Measured properties

[lab-measured] BaCdGaF7 (C2/c, 80 atoms per cell, 293 K, diffraction): volume of the unit cell = 1110 Å³
[lab-measured] Pb (Fm-3m, 4 atoms per cell, diffraction): volume of the unit cell = 121 Å³
[lab-measured] ThPt4Ge12 (Im-3, 34 atoms per cell, powder, 300 K, X-ray diffraction): volume of the unit cell = 634 Å³
[lab-measured] BaNd2CuO5 (P4/mbm, 18 atoms per cell, diffraction): volume of the unit cell = 261 Å³